| formula | symmetry | system | method | remark | result | measured |
|---|---|---|---|---|---|---|
| cubic Rb2GeF6 | Fm-3m | - | r2SCAN | - | electron density of states mass 0.63 m_e; effective density of conduction states at 300 K 1.2e+19 per cm³; distance to the next conduction band 3.41 eV; hole mass 15 m_e; hole density of states mass 31 m_e; effective density of valence states at 300 K 4.3e+21 per cm³ | - |
| Fe5Ga2Si | C2/m | - | r2SCAN | - | volume 12.3 Å³/atom | - |
| Zr5Sn | Cmmm | - | HSE06 | doubtful: the average over energy may be far from the value at the Fermi level itself, and can even change the other way | density of states within about 0.2 eV of the Fermi level 0.735 states/eV per atom | - |
| Ba3Rh4Ga4 | I-43m | - | r2SCAN | - | plasma frequency 2.84 eV; rms Fermi velocity 2.93 ×10⁵ m/s; resistivity times mean free path 20.2 ×10⁻¹⁶ Ω m² | - |
| Mn(H2PO4)2·4H2O | P-1 | - | r2SCAN+U+rVV10 shifted to the HSE06 gap | - | refractive index at long wavelengths 1.53; electronic permittivity 2.34; refractive index at 589 nm 1.54; birefringence at long wavelengths 0.032; birefringence at 589 nm 0.033; Abbe number 82 | - |
| Zn2GeSiAs4 | I-4 | holes | HSE06 + SOC | - | highest power factor over relaxation time (300 K) 8.4 ×10¹⁰ W/(m K² s); highest power factor over relaxation time (600 K) 31 ×10¹⁰ W/(m K² s); highest power factor over relaxation time (900 K) 61 ×10¹⁰ W/(m K² s) | - |
| YThSi2 | P21/m | (210) surface plane | r2SCAN | on (210), next to Si and Th, at a higher saddle than the lowest, with the bond at 1.25 Å | transition-state energy for splitting N2 in r2SCAN -0.10 eV | - |
| Ba3Sc4O9 | R-3 | (0001) plane strained biaxially by -3%, remaining dimensions unchanged | rigid-ion Morse (force field) | - | energy relative to the unstrained cell 29.38 meV/atom; mean in-plane stress, positive in tension -11.58 GPa | - |
| Gd2O3 | Pnma | - | r2SCAN | - | shear modulus 35 GPa; Young's modulus 97 GPa | Gd2O3 (C2/m): shear modulus = 58.8 GPa (polycrystal, room-temperature moduli extrapolated linearly to zero porosity); Gd2O3 (phase not stated): Young's modulus = 124 GPa (ceramic, containing about 2% Tb, sintered at 1500 C) |
| C20H20F6O4PS12 | P-1 | at 0.5 GPa | r2SCAN+D3(BJ) | - | density of states within about 0.4 eV of the Fermi level 0.066 states/eV per atom | - |
| cubic PbSe(110) contacted by hexagonal NbB2(10-11) | - | - | r2SCAN+rVV10 with HSE06 band edges | this method failed a lab check: a barrier's change between two metals on one substrate | hole barrier 0.568 eV | - |
| Ge8Se7S | P-1 | - | HSE06 + SOC | - | undoped Seebeck coefficient (900 K) -419 μV/K | - |
| TiNb2Sb | Ama2 | - | r2SCAN | - | lattice constant a 5.259 Å; lattice constant b 7.411 Å; lattice constant c 7.445 Å; density 8.136 g/cm³; mean distance to the nearest neighbour 2.695 Å | - |
| CaMgAl2Si2N6 | P21 | (10-1) surface plane | r2SCAN | - | surface energy 1.74 J/m2 | - |
| CaMnO3 | R-3 | - | r2SCAN+U | - | hole mass (in the ab plane) 4.8 m_e; hole mass (along c) 7.0 m_e | - |
| hexagonal Ru7B3(10-10)/monoclinic InTaO4(010) junction | - | - | r2SCAN+rVV10 | this method failed a lab check: work of separation | work of separation 1.77 J/m² | - |